Simulation summary

BaAuAgSn2 (space group F222, No. 22) by DFT (r2SCAN) -> atomic volume 26.8 Å3/atom
Sr2P2O2Se3 (space group C2/m, No. 12) by DFT-PBEsol -> atomic volume 20.8 Å3/atom
Sr2STe (space group R-3m, No. 166) by hybrid DFT (HSE06) -> atomic volume 32.3 Å3/atom
Sc6Bi2SbS3 (space group C2/m, No. 12) by r²SCAN+D3(BJ)-ATM+SOC -> atomic volume 21.4 Å3/atom
Ge5C (space group I-4m2, No. 119) by DFT-PBEsol -> atomic volume 18.8 Å3/atom
corundum-type Rh2O3 by hybrid DFT (HSE06) -> atomic volume 10.4 Å3/atom
C6H4Cl2N2O2 (space group P2_1/c, No. 14) by r²SCAN+rVV10 -> atomic volume 11.7 Å3/atom
wurtzite-stannite MgCu2SiS4 by DFT-PBEsol -> atomic volume 18.3 Å3/atom; vs expt.: volume 18.83 Å³/atom (293 K, diffraction)